Computed values

Compound	Space group	System	Theory	Remark	Result	expt.
CaMoO4	P4/nbm, tetragonal	-	optB86b-vdW	-	volume 12.7 Å³ per atom	CaMoO4 (I41/a): volume = 12.98 Å³/atom (diffraction)
Sc4GaTe2Se	P2/m, monoclinic	-	DFT (r2SCAN)	-	states at the Fermi level per eV per atom of its element (Sc 3d) 0.62; states at the Fermi level per eV per atom of its element (Ga 4s) 0.002; states at the Fermi level per eV per atom of its element (Ga 4p) 0.20; states at the Fermi level per eV per atom of its element (Te 5s) 0.002; states at the Fermi level per eV per atom of its element (Te 5p) 0.073; states at the Fermi level per eV per atom of its element (Se 4p) 0.034	-
Sr4CaMg	C2/c, monoclinic	-	DFT (r2SCAN)	-	resistivity times mean free path along worst axis 49.7 ×10⁻¹⁶ Ω m²	-
Al2SiSe	I-42d	-	r2SCAN shifted to the HSE06 gap	-	refractive index at 589 nm (across c) 3.33; refractive index at 589 nm (along c) 3.43	-
La2SiO5	C2/c, monoclinic	-	r2SCAN shifted to the HSE06 gap	-	refractive index at long wavelengths 1.82; electronic permittivity 3.31; refractive index at 589 nm 1.84; birefringence at long wavelengths 0.032; birefringence at 589 nm 0.034; Abbe number 50	La2SiO5 (P21/c): refractive index = 1.855 (at 589 nm, middle principal value)
bixbyite In2O3	Ia-3	holes	r2SCAN + spin-orbit coupling	The holes are so heavy that they may hop rather than move in bands, which the calculation assumes	Seebeck coefficient at 600 K (doping 1e+18 per cm³) 861 μV/K; Seebeck coefficient at 600 K (doping 1e+19 per cm³) 663 μV/K; Seebeck coefficient at 600 K (doping 1e+20 per cm³) 464 μV/K; Seebeck coefficient at 600 K (doping 1e+21 per cm³) 266 μV/K	-
MgOs3B4	Cmcm, orthorhombic	p-type conduction	r2SCAN + spin-orbit coupling	The undoped crystal's own electrons and holes change the coefficient by 10 μV/K or more up to 10²¹ per cm³ at 300 K, up to 10²¹ at 600 K and up to 10²¹ at 900 K, and the second set's often at heavier doping and lower temperature too. Those values, of which some even have their sign reversed, hang on the overlap, and on giving electrons and holes the same relaxation time. r2SCAN can close a real gap. HSE06 gives these bands no gap	Seebeck coefficient at 300 K (doping 1e+18 per cm³) 1 μV/K; Seebeck coefficient at 300 K (doping 1e+19 per cm³) 1 μV/K	-
KCdGeBr5	C2/c, monoclinic	-	r2SCAN+rVV10	-	electron density of states mass 0.63 m_e; effective density of conduction states at 300 K 1.3e+19 per cm³; distance to the next conduction band 0.46 eV; hole mass 0.94 m_e; hole density of states mass 2.6 m_e; effective density of valence states at 300 K 1.1e+20 per cm³	-
CaY6Se8	Fm-3m, cubic	-	r2SCAN+rVV10	-	wavelength (dip in reflectance) 560 nm; reflectance (dip in reflectance) 5 %	-
Bi2O2(SeO4)	Ccce, orthorhombic	O interstitial, equilibrated with the crystal's decomposition phases	r2SCAN with HSE06 band edges	further charges may be stable	formation energy with Fermi level at valence band top (charge 0) 1.68 eV; formation energy with Fermi level at valence band top (charge -1) 4.06 eV; formation energy with Fermi level at valence band top (charge -2) 5.57 eV	-
Rb3VSe4	I-43m	-	r2SCAN+rVV10 shifted to the HSE06 gap	-	direct absorption at 589 nm 0.00 per μm; efficiency of an ideal solar cell 0.5 μm thick by direct absorption 20.2 %	-
SrCa2La	R-3m, rhombohedral	-	DFT (r2SCAN)	-	net moment 0.00 μB per atom	-
Hg2TeBr3	P2_1/c, monoclinic	-	r2SCAN+rVV10	-	mean electron mass 0.80 electron masses	-
KCo2O4	Pmmn	-	r2SCAN+U	-	volume 12.3 Å³ per atom	-
RaMnSbF	P4/nmm	(100) surface, 6.7 Å film	hybrid DFT (HSE06)	not the ground state	density of states within about 0.2 eV of the Fermi level 0.246 states/eV per atom; spin polarisation near the Fermi level 99.42 %; largest spin moment on one atom 4.218 μB	-
WMoIrCo	Pmmm, orthorhombic	+2.4% biaxial strain parallel to (001), zero out-of-plane strain	DFT (r2SCAN)	-	density of states within about 0.2 eV of the Fermi level 0.521 states/eV per atom; mean Fermi velocity 6.009 10⁵ m/s; energy relative to the unstrained cell 33.97 meV/atom; mean in-plane stress, positive in tension 15.47 GPa	-
BiCrSbO6	P4_2nm, tetragonal	-	r2SCAN+U	-	energy above hull 121 meV/atom; density 7.23 g/cm³; formation energy with spin-orbit coupling -1.588 eV/atom	-
Sr3P2	I-42d, tetragonal	-	hybrid DFT (HSE06)	-	theoretical band gap 0.62 eV	-
Mn2Ni3AlS8	R-3m, rhombohedral	-	r2SCAN+rVV10	-	net moment 0.46 μB per atom	-
AlHSe	P4_2/mmc, tetragonal	-	TASK	-	theoretical excess of the least direct gap over the band gap in TASK 0.33 eV	-
TaPd	P4/nmm, tetragonal	uniaxially strained by +1.6% along [100]	HISS	-	lowest optical phonon at the zone centre (negative if imaginary) 141.6 cm⁻¹	-
SrMn2P2	I4/mmm, tetragonal	-	r2SCAN and HSE06	-	strongest infrared line 293 cm-1; strongest infrared line's intensity 1056 km/mol; total infrared intensity 1642 km/mol; highest polar longitudinal frequency 337 cm-1	-
Al(001) deposited on TaSi2(10−11)	-	-	r2SCAN+rVV10	-	work of separation 2.58 J/m²; work of adhesion (at most twice the metal's surface energy) 2.39 J/m²; contact angle 0 degrees; spacing 1.44 Å	-
SrMn2Sn2	I4/mmm, tetragonal	-	DFT (r2SCAN)	-	volume 25.0 Å³ per atom	-
InOsO4	P2/c, monoclinic	-	DFT (r2SCAN)	-	largest atomic moment 1.21 μB; magnetisation 0.00 T; lead of parallel spins over the best other order -102 meV per magnetic atom	-
Zr5Ge3N	P6_3/mcm, hexagonal	-	DFT (r2SCAN)	-	unscreened plasma energy of free electrons 2.65 eV; least unscreened plasma energy over polarisations 2.17 eV; lowest plasmon 17.75 eV; sunlight absorbed by an opaque piece 51 %; daylight through a 10 nm film 25 %; width of hyperbolic range 0.00 eV	-
D019 WCo3	P6_3/mmc, hexagonal	-	DFT (r2SCAN)	-	rms displacement along one axis at 298 K (W) 0.053 Å; rms displacement along one axis at 298 K (Co) 0.057 Å	-
LaPdSb2	P4/nmm, tetragonal	-	DFT (r2SCAN)	-	highest phonon energy 21 meV	-
HfB2O5	P2_1/c, monoclinic	-	PBE0	-	theoretical least direct gap 7.20 eV; theoretical band gap with spin-orbit coupling 7.07 eV; density 6.87 g/cm³; energy above competing phases -21 meV/atom	-
ReMnIr6	P-6m2, hexagonal	-	DFT (r2SCAN)	-	mean energy of a set of vacancies 2.02 eV	-
Cs4CdZnSi2	C2/m, monoclinic	-	MACE-MPA-0 (machine-learned potential)	-	shear modulus (Hill average) 4.41 GPa; Young's modulus (Hill average) 11.99 GPa; Poisson's ratio (Hill average) 0.359; longitudinal speed of sound in a polycrystal 2.230 km/s; transverse speed of sound in a polycrystal 1.047 km/s; elastic Debye temperature 103.0 K	-
Ca8Sb5As	I-4	-	r2SCAN+rVV10	-	shear modulus 20.9 GPa; Young's modulus 54.1 GPa; Poisson ratio 0.29; density 4.09 g/cm³; hydrostatic bulk modulus 43.6 GPa; universal anisotropy index 0.63	-